Computed values

| Crystal | Symmetry | Case | Theory | Remark | Result | measured |
|---|---|---|---|---|---|---|
| orthorhombic In2CrWO8 | Cmmm, orthorhombic | - | r2SCAN+U | - | mean Cr spin magnetic moment including the spin polarization it induces 2 μB | - |
| orthorhombic Ba3Mg9Ag2 | Immm, orthorhombic | - | r²SCAN | - | ρλ along the worst axis 28.4 ×10⁻¹⁶ Ω m² | - |
| orthorhombic Sr2PdPt2 | Immm, orthorhombic | - | r²SCAN | - | absorptive part of the interband relative permittivity at 0.5 eV 50; absorptive part of the interband relative permittivity at 0.75 eV 28; absorptive part of the interband relative permittivity at 1 eV 25; absorptive part of the interband relative permittivity at 1.25 eV 16; absorptive part of the interband relative permittivity at 1.5 eV 13; absorptive part of the interband relative permittivity at 2 eV 9.1 | - |
| tetragonal Cu8Al | I4/mmm, tetragonal | - | r²SCAN | - | real part of the dielectric constant at a wavelength of 633 nm -13; ε_2 at 633 nm 4.8 | - |
| monoclinic Y2NiGeO6 | P21/c, monoclinic | - | r2SCAN+U | - | hole effective mass m_h* at 4° from the (001) normal 1.7 m_0; effective hole mass parallel to b 4.7 m_0; hole mass 4° off the a-axis 5.5 m_0 | - |
| trigonal SrCaAg2P2 | P-3m1, trigonal | absolute temperature 300 K | r²SCAN | - | frequency at which the normalised accumulated lattice thermal conductivity reaches 50% 60 1/cm; frequency at which the normalised accumulated lattice thermal conductivity reaches 90% 134 1/cm | - |
| BaMnRhP2 | I-4m2 | neutral P vacancy, 25-atom cell | DFT-LDA | - | D(E) averaged from about 0.4 eV below to about 0.4 eV above E_F 0.626 states/eV per atom; spin polarization near E_F -23.46 %; net magnetic moment of the simulation cell (spin only) 4.916 μB; max. atomic spin moment m_s 2.698 μB | - |
| orthorhombic Rb3Au7 | Cmmm, orthorhombic | - | HSE06 + spin-orbit coupling | - | intrinsic Seebeck coefficient along the c axis at 300 K -4 uV/K; intrinsic Seebeck coefficient along the c axis at 600 K -7 uV/K; intrinsic Seebeck coefficient along the c axis at 900 K -7 uV/K | - |
| orthorhombic hafnium carbodiimide | Pbcn, orthorhombic | hole carriers | r2SCAN + spin-orbit coupling | - | maximum power factor divided by relaxation time at 600 K 21 ×10¹⁰ W/(m K² s); maximum power factor divided by relaxation time at 900 K 27 ×10¹⁰ W/(m K² s) | - |
| tetragonal In2PBi(110) slab | I-42d, tetragonal | 8.9 Å thick film | DFT-LDA | - | surface electron affinity 4.08 eV | - |
| tetragonal YInWO6 | P42nm, tetragonal | - | r2SCAN shifted to the HSE06 gap | - | n_o(589 nm) 2.16; index of refraction along c at a wavelength of 589 nm 2.24 | - |
| monoclinic TlScP2Se7 | C2, monoclinic | - | r2SCAN+rVV10 | - | effective mass of electrons 0.54 m_0 | - |
| trigonal RbCu3S2 | P-3m1, trigonal | - | HSE | - | theoretical electronic band gap 2.60 eV | - |
| BaFeSn2F8 | P-1 | - | r2SCAN+U | - | hole mass 9° off the a-axis 34 m_0 | - |
| orthorhombic AuSn2Sb2 | Pbam, orthorhombic | - | r2SCAN+rVV10 | - | Au–Sn nearest-neighbor distance 2.76 Å; Au–Sb nearest-neighbor distance 2.86 Å | - |
| monoclinic calcium stannate(10-1) slab | C2/m, monoclinic | - | r²SCAN | - | surface ionization potential (IP) 5.70 eV | CaSnO3 (Pnma): surface ionisation energy = 8.207 eV (film, 17 nm, in situ UPS) |
| rhombohedral Ge3C | R-3m, rhombohedral | - | GGA-PBEsol | without LO-TO splitting | highest optical phonon frequency at Γ 636 1/cm | - |
| rhombohedral Sr2MgRhZn6 | R-3m, rhombohedral | - | r²SCAN | - | 4d-projected electron count per Rh site in the occupied bands 9.0; centre of gravity of the occupied Rh 4d states with respect to the Fermi energy -2.57 eV; 3d-projected electron count per Zn site in the occupied bands 10; centre of gravity of the occupied Zn 3d states with respect to the Fermi energy -7.43 eV | - |
| Sc3Ni4Si4 | Immm | - | r²SCAN | - | mean atomic volume 14.5 Å³ per atom | - |
| Fe (110) bonded to ZrN (001) (rock salt type) | - | - | r2SCAN+rVV10 | - | interface separation energy 3.19 J/m²; work of adhesion (capped at twice the metal surface energy) 3.19 J/m²; contact angle 83 deg; equilibrium interfacial distance d_0 2.31 Å | - |
| rhombohedral SrAu6Ge(11-20) slab | R-3m, rhombohedral | 10.3 Å thick film | PET-MAD-S 1.6 (machine-learned potential) | - | surface energy σ 0.77 J/m² | - |
| hexagonal Nb3C2S | P63/mmc, hexagonal | - | r²SCAN | - | mean atoms-in-molecules (AIM) charge on Nb 1.67 e; mean atoms-in-molecules (AIM) charge on C -1.86 e; mean atoms-in-molecules (AIM) charge on S -1.29 e | - |
| tetragonal ordered Sc0.875Ga0.125N | P4/mmm, tetragonal | fixed Sc7InN8 cell | HSE | - | theoretical electronic band gap 1.08 eV | - |
| monoclinic Cs2PbNpS4 | P2/m, monoclinic | - | HSE | - | theoretical min. direct gap 1.91 eV | - |
| In0.0625Al0.9375P/Al0.8125Ga0.1875P on GaP(001) | - | - | HSE06 + spin-orbit coupling | - | conduction-band edge of the second layer above that of the first layer 0.089 eV; valence-band edge of the first layer above that of the second layer -0.030 eV; theoretical E_g(first layer) 2.150 eV; theoretical E_g(second layer) 2.208 eV | - |
| rhombohedral Na11LiAl4F24 | R-3, rhombohedral | - | r²SCAN | - | enthalpy of formation -3.40 eV atom⁻¹ | - |
| tetragonal FeCo2 | I4/mmm, tetragonal | - | GGA-PBEsol | - | electrical resistivity due to phonon scattering at 300 K along the least resistive direction 2.53 μΩ·cm; average phonon-limited current spin polarization 91 %; unsigned mean current spin polarisation with phonon scattering alone 91 %; maximum current spin polarization in any direction (electron–phonon scattering only) 93 % | - |
| Nb2CrFe3 | P63/mmc | - | r²SCAN | - | chromium site moment 1.37 μB | - |
| orthorhombic titanium disilicide | Fddd, orthorhombic | Ti-vacancy-assisted migration of Ti-site Nb, C54 | r²SCAN | - | E_mig for 3D diffusion 4.75 eV; maximum saddle-point energy of jumps in which the solute moves 4.75 eV | - |
| tetragonal Pd5AlTe | P4/mmm, tetragonal | - | r²SCAN | - | 400–700 nm absorption cross section per volume of a sphere in water in the small-particle limit 17 μm²/μm³; 700–1350 nm absorption cross section per volume of a sphere in water in the small-particle limit 3.2 μm²/μm³ | - |
| tetragonal MgInAl | P4/nmm, tetragonal | neutral vacancy on the In sublattice, calculated in a cell of 54 atoms | mBEEF | doubtful | D(E) averaged from about 0.4 eV below to about 0.4 eV above E_F 0.450 states/eV per atom | - |
| Hf3P | Cmcm | - | r²SCAN | - | bulk modulus K 141 GPa | - |